{"formula": "In2BP3O12", "sg": "P63/m", "experiment": "volume 12.42 Å³/atom (293 K, diffraction)", "xc": "HSEsol", "volume [Å³/atom]": 12.5}
{"formula": "Y2AgGa9", "sg": "P4/mmm", "xc": "r²SCAN", "electrons per atom (filled shells, Y 4d)": 2.4, "band centre from the Fermi level (filled shells, Y 4d) [eV]": -2.73, "electrons per atom (filled shells, Ag 4d)": 9.7, "band centre from the Fermi level (filled shells, Ag 4d) [eV]": -5.62, "electrons per atom (filled shells, Ga 4s)": 1.1, "band centre from the Fermi level (filled shells, Ga 4s) [eV]": -6.06}
{"formula": "Rb3SrCr2Cl9", "sg": "P-3m1", "xc": "HSE", "sizes of the largest moments within atomic spheres (Cr) [μB]": 3.50}
{"formula": "Co2Cu4Al", "sg": "R3m", "xc": "HSE", "remark": "doubtful: it includes the strain energy of another functional's geometry", "formation energy [eV/atom]": -0.01}
{"formula": "Ca2TiNbN4", "sg": "P2/m", "xc": "r²SCAN", "interband ε2 (0.5 eV)": 3.2, "interband ε2 (0.75 eV)": 0.76, "interband ε2 (1 eV)": 0.23, "interband ε2 (1.25 eV)": 0.25, "interband ε2 (1.5 eV)": 0.55, "interband ε2 (2 eV)": 2.4}
{"formula": "CuCdAlTe3", "sg": "Cm", "case": "T/K = 300", "xc": "r²SCAN+rVV10", "lattice thermal conductivity [W/(m K)]": 5.5, "isotopically pure lattice thermal conductivity [W/(m K)]": 5.6, "lattice thermal conductivity in 100 nm grains [W/(m K)]": 2.6, "lattice thermal diffusivity [mm²/s]": 4.1, "isochoric heat capacity [MJ/(m³ K)]": 1.34, "heat capacity weighted anharmonic linewidth percent of frequency": 1.5}
{"formula": "Cs2PtSe2", "sg": "Immm", "xc": "r²SCAN+rVV10", "elastic constant (C11) [GPa]": 104, "elastic constant (C12) [GPa]": 21.3, "elastic constant (C13) [GPa]": 16.6, "elastic constant (C22) [GPa]": 39.6, "elastic constant (C23) [GPa]": 22.2, "elastic constant (C33) [GPa]": 54.1}
{"formula": "TiAu", "sg": "P4/mmm", "xc": "r²SCAN", "net magnetic moment [μB/atom]": 0.00}